Simulation summary

r²SCAN run on tetragonal AuTl2 in I4/mcm finished: formation energy = 0.0 eV per atom
PET-OMAD-S (machine-learned potential) run on MgGeO3 ilmenite, P = 12 GPa (remark: without LO-TO splitting) finished: highest zone-center phonon frequency = 746 cm⁻¹ [observed: MgGeO3 (R-3) at ambient pressure: highest zone-centre phonon 719 cm⁻¹ (powder, 293 K, Raman spectroscopy)]
r²SCAN run on V5Al2H3 in R-3m finished: formation energy = -0.2 eV per atom
PW91 run on Si3Ge2Sn in Imm2, (010) surface, 4.0 Å film, hydrogen-capped finished: surface electron affinity = 3.3 eV